GaI4Na3 (I4/mmm) | WC | hole mass (harmonic mean over directions) 0.352 m_e
Al2KNaPo3Te (C2) | LDA | hole mass (harmonic mean over directions) 0.428 m_e | energy of mixing from Na2Al2Po3Te and K2Al2Po3Te in the Fmm2 structure 2.924 meV/atom
Bi2O6W (C2/m), (100) biaxial strain, ε = -3% | PBEsol | hole mass (harmonic mean over directions) 1.974 m_e | energy relative to the unstrained cell 22.04 meV/atom | mean in-plane stress, positive in tension -8.453 GPa
C22H10Cl4N2 (P-1), under an applied pressure of 4 GPa | PBEsol+D3(BJ) (remark: doubtful) | hole mass (harmonic mean over directions) 1.473 m_e
ordered Cd0.6Zn0.4Te (R3m) | WC | hole mass (harmonic mean over directions) 0.178 m_e
ordered Cd0.25Hg0.25Zn0.5Te (Amm2), Cm atomic arrangement with 46% mixed pairs | PBEsol | hole mass (harmonic mean over directions) 0.111 m_e | energy relative to the Pm order with 46% unlike pairs 6.077 meV/atom
SnPbO2 (Pm), 3 + 3 superlattice | HSE06 | hole mass (harmonic mean over directions) 1.332 m_e
BiF6Fr2Rb (Fm-3m) | PBEsol | hole mass (harmonic mean over directions) 1.512 m_e | shear modulus (Hill average) 7.92 GPa | Young's modulus (Hill average) 21.76 GPa | elastic constant C11 62.94 GPa | elastic constant C12 11.68 GPa | elastic constant C44 2.59 GPa
2H-GaS, +2.25% [11-20]/[1-100] shear strain | rev-vdW-DF2 | hole mass (harmonic mean over directions) 0.379 m_e | energy relative to the unstrained cell 1.413 meV/atom | shear stress 0.936 GPa
BaN2Zr (P4/nmm), uniaxially strained by +1.5% along [001] | PBEsol | hole mass (harmonic mean over directions) 0.460 m_e | energy relative to the unstrained cell 1.079 meV/atom | uniaxial stress, positive in tension 1.366 GPa
CGeO4 (I-4) | vdW-DF-cx (remark: doubtful) | hole mass (harmonic mean over directions) 2.696 m_e
C8H7BrO2 (P-1) | r2SCAN+D3(BJ) (remark: doubtful) | hole mass (harmonic mean over directions) 3.317 m_e
BaHfS3 (R-3c) | SCAN+rVV10 (remark: doubtful) | hole mass (harmonic mean over directions) 0.356 m_e
ordered CaMg2Se1.5S1.5 (P2/c), periodic 2/2 multilayer | r²SCAN | hole mass (harmonic mean over directions) 0.518 m_e
At3CaRb (P63/mmc) | r²SCAN | hole mass (harmonic mean over directions) 0.883 m_e
CaO4Ru (I41/a) | r²SCAN | hole mass (harmonic mean over directions) 4.357 m_e | largest spin moment on one atom 0.906 μB
Pb4S5Zn (I4) | r²SCAN (remark: doubtful) | hole mass (harmonic mean over directions) 0.498 m_e
Cl6Mg2Mn (C2/m), 2D sheet, 2 layers thick | HISS | hole mass (harmonic mean over directions) 1.095 m_e | largest spin moment on one atom 4.639 μB
half-Heusler BiNiY, under an applied pressure of 2 GPa | WC (remark: doubtful: the gap is so narrow that the bands may be inverted) | hole mass (harmonic mean over directions) 0.193 m_e [measured: BiNiY (F-43m) at ambient pressure: hole mass 0.4 m_e (powder, 300 K, density-of-states mass from Seebeck and Hall data)]
Pb4CdS4Se (R3m) | PBEsol | hole mass (harmonic mean over directions) 0.189 m_e
FrLaO2 (P63/mmc) | r2SCAN+D3(BJ)-ATM (remark: doubtful) | hole mass (harmonic mean over directions) 1.215 m_e
ordered Cs0.5K0.5NaSe (P4mm) | rSCAN | hole mass (harmonic mean over directions) 1.229 m_e
AgLiS (F-43m) | PBEsol (remark: doubtful: the gap is so narrow that the bands may be inverted) | hole mass (harmonic mean over directions) 0.140 m_e
C2H12Ga2N2 (P21/c), under an applied pressure of 4 GPa | r2SCAN+rVV10 (remark: doubtful) | hole mass (harmonic mean over directions) 1.720 m_e
beta-SnSe (Cmcm) | r2SCAN+rVV10 (remark: doubtful: the gap is so narrow that the bands may be inverted) | hole mass (harmonic mean over directions) 0.099 m_e [measured: SnSe (orthorhombic, Pnma): hole mass 0.15 m_e (density-of-states)]
Cu2MgS2Se2Si (Fmm2) | PBEsol | hole mass (harmonic mean over directions) 0.466 m_e | shear modulus (Hill average) 26.70 GPa | Young's modulus (Hill average) 71.59 GPa | Poisson's ratio (Hill average) 0.341 | longitudinal speed of sound in a polycrystal 5.130 km/s
CaBiSe2Br (C2/m), -1.5% biaxial strain in the (001) plane | N12 | hole mass (harmonic mean over directions) 1.778 m_e
CdSSe2Te3Zn5 (Pm) | PBEsol | hole mass (harmonic mean over directions) 0.218 m_e
ordered Cs0.5K0.5PbAs (P3m1) | rSCAN | hole mass (harmonic mean over directions) 0.411 m_e
N2O2Pt (R-3m) | revTPSS | hole mass (harmonic mean over directions) 3.185 m_e | median energy of the optical transitions 5.142 eV